DFT results

| compound | space group | case | theory | remark | result | experiment |
|---|---|---|---|---|---|---|
| rock salt sodium bromide | - | - | GGA-PBE | - | atomic volume 27.5 Å3/atom | volume 26.65 Å³/atom (305 K, diffraction) |
| Tl3InMo2O8 | C2 | - | HSE | - | calculated minimum direct band gap 3.17 eV; calculated band gap with SOC 3.07 eV | - |
| C15 ZrV2 | Fd-3m | - | r²SCAN | - | D(E) averaged from about 0.2 eV below to about 0.2 eV above E_F 2.046 states/eV per atom; direction-averaged Drude plasma frequency 4.176 eV; mean ρ_0 × λ over crystal directions 6.864 10⁻¹⁶ Ω m² | - |
| MgGeN2 (magnesium germanium nitride) | R-3m | biaxially strained by +3% in the (0001) plane, cell otherwise fixed | HSE06@PBE | - | calculated E_g 3.12 eV | MgGeN2 (Pna21): band gap 4.28 eV (film, optical transmittance) |
| KPtAs | P213 | - | r2SCAN+rVV10 | - | density 6.97 g/cm3; energy relative to the most stable decomposition products -57 meV/atom; cohesive energy 3.98 eV atom⁻¹; DOS at E_F 0.192 per eV per atom | - |
| TiIrAl | P-62m | - | r²SCAN | - | atomic volume 15.1 Å3/atom | - |
| SrPtS2 | C2/m | - | GGA-PBE | - | net magnetization 0.00 Bohr magnetons per atom | - |
| Ca2Cu2Br | P63/mmc | - | r2SCAN+rVV10 | - | density 4.05 g/cm3; energy relative to the most stable decomposition products -7 meV/atom; cohesive energy 3.59 eV atom⁻¹; DOS at E_F 0.38 per eV per atom | - |
| Ba3TlN | Pnma | - | r²SCAN | - | transport spin polarisation P_t (negative for minority spin) 0.0 %; maximum-to-median ratio of the three principal plasma frequencies 1.8 | - |
| Rb6HgSe4 | P63mc | - | r2SCAN+rVV10 | without LO-TO splitting | highest-frequency Γ mode without LO–TO splitting 153 1/cm | - |
| Zr3CON | Imm2 | - | r²SCAN | - | net magnetization 0.00 Bohr magnetons per atom | - |
| Ti4NbSn3 | P-31m | - | r²SCAN | - | atomic volume 19.3 Å3/atom | - |
| Tl3MoO4(HSeO3)·2H2O | P1 | - | r2SCAN+rVV10 | - | energy relative to the most stable decomposition products 23 meV/atom | - |
| beta-BaCu2S2 | - | +1.5% biaxial strain parallel to (001) | GGA-PBE | - | ΔE vs. the undeformed cell 2.911 meV/atom; direction-averaged in-plane stress σ_ip (positive for tension) 1.625 GPa | - |
| MnAlB | Cmcm | - | GGA-PBE | - | density 5.01 g/cm3; energy relative to the most stable decomposition products 70 meV/atom; cohesive energy 4.85 eV atom⁻¹; DOS at E_F 0.44 per eV per atom | - |
| RbNa2Zn3As3 | P-62m | - | r²SCAN | - | density 4.10 g/cm3; cohesive energy 2.27 eV atom⁻¹ | - |
| LuAu | Cmcm | - | r²SCAN | - | density 13.90 g/cm3; cohesive energy 4.81 eV atom⁻¹; DOS at E_F 0.677 per eV per atom | - |
| BaNI | C2/m | - | r2SCAN+rVV10 | - | maximum local magnetic moment 0.06 μ_B; spontaneous magnetization 0.02 T; Fermi-level spin polarization magnitude 45 %; energy change from FM to the most stable non-FM ordering 14 meV per magnetic atom | - |
| NiPdZn2 | P4/mmm | - | phonons alone in r2SCAN, at 300 K | - | r2SCAN electron mean free path at room temperature 27.6 nm | - |
| MgZnSSe | Pmm2 | +0.8% biaxial strain parallel to (010) | GGA-PBEsol | - | bulk modulus K 59 GPa | - |
| zincite (zinc(II) oxide) | - | +2.4% biaxial strain parallel to (0001) | GGA-PBEsol | - | elastic tensor component C33 170.2 GPa; elastic tensor component C44 39.81 GPa; ΔE vs. the undeformed cell 7.772 meV/atom; direction-averaged in-plane stress σ_ip (positive for tension) 4.891 GPa; polycrystalline Poisson's ratio ν (Hill average) 0.359; longitudinal sound velocity v_l (polycrystalline) 5.754 km s⁻¹ | ZnO (P63mc): C44 42.5 GPa (at room temperature, on a single crystal); unstrained ZnO (hexagonal, P63mc): Poisson's ratio 0.358 (293 K, polycrystal average from single-crystal data); unstrained ZnO (zincite, P63mc): C33 210.9 GPa (single crystal, 298 K), longitudinal speed of sound 6.4 km/s |
| Zr2Cd | I4/mmm | - | GGA-PBEsol | - | phonon-limited electrical resistivity at room temperature in the lowest-resistivity direction 27.44 μΩ·cm; resistivity anisotropy ρ_max/ρ_min 1.10; phonon-limited electrical resistivity at 77 K from the Ziman formula 4.95 μΩ·cm; temperature coefficient of the phonon-limited resistivity at room temperature 0.354 % per K; Drude relaxation time at room temperature 9.4 fs; ħω_p (PBEsol) 4.29 eV | - |
| BiPtI | P3m1 | - | r2SCAN+D4 | - | atomic volume 28.7 Å3/atom | - |
| BaAlGeH | P3m1 | uniaxial strain ∥ [0001]: +1.6%, transverse dimensions constant | PBE0@PBE | doubtful: the step to a band edge, which was taken from another method's bands, may not hold here | calculated E_g 1.71 eV | - |
| LuSc3Sn3 | R3c | - | r²SCAN | - | heat of formation -0.72 eV atom⁻¹ | - |
| Hg2AuSbF6 | R3 | - | r2SCAN+rVV10 | - | transparency bandwidth above the lowest plasmon energy 0.00 eV; width of the hyperbolic energy window 2.65 eV; C* (CIE L*C*h) 16; lightness index L* 84; CIELAB red–green component -3; b* 16 | - |
| Zr2CN | P4/mmm | 1/1 SL | GGA-PBEsol | - | ρλ along the c-axis 10.56 10⁻¹⁶ Ω m² | - |
| GaAl2P2Sb | I-4m2 | - | GGA-PBEsol | - | heat of formation -0.30 eV atom⁻¹ | - |
| α-gallium trifluoride | - | - | HSE06@PBE | - | calculated E_g 7.41 eV | band gap 9.8 eV |
| BaBiO2I | Cmcm | start: r²SCAN | GW (G0W0 from r2SCAN) | - | calculated E_g 4.67 eV | - |
| Cs2PtP2 | Cmcm | - | GGA-PBE | - | density 5.23 g/cm3; cohesive energy 3.35 eV atom⁻¹ | - |
| Heusler Ru2TiGa | - | - | r²SCAN | - | density 9.54 g/cm3; cohesive energy 5.71 eV atom⁻¹; DOS at E_F 0.79 per eV per atom | - |